First-principles data

Ga₇As₆Sb (space group #119) / HISS / calculated minimum direct energy gap: 1.367 eV
ordered HfS₁.₅Se₀.₅ (space group #164), 2D form, 2 ML / r2SCAN+rVV10 / calculated minimum direct energy gap: 1.183 eV
CdI3 (space group C2), +2.4% biaxial strain in the (100) plane, other dimensions held / DD-r2SCANH / calculated minimum direct energy gap: 3.658 eV / median ħω of optical transitions: 7.437 eV
tin monoselenide (space group #11), uniaxial ε_[100] = -3%, ε⊥ = 0 / HSE06 / calculated minimum direct energy gap: 0.810 eV / hole effective mass (harmonic mean over directions): 0.119 m_0; vs observed: unstrained SnSe (orthorhombic (GeS-type, Pnma)): smallest direct gap 1.07 eV (single crystal, 20 K, photoreflectance); unstrained SnSe (orthorhombic Pnma (layered, black-phosphorus-like)): hole mass 0.2 m_e (Shubnikov-de Haas oscillations)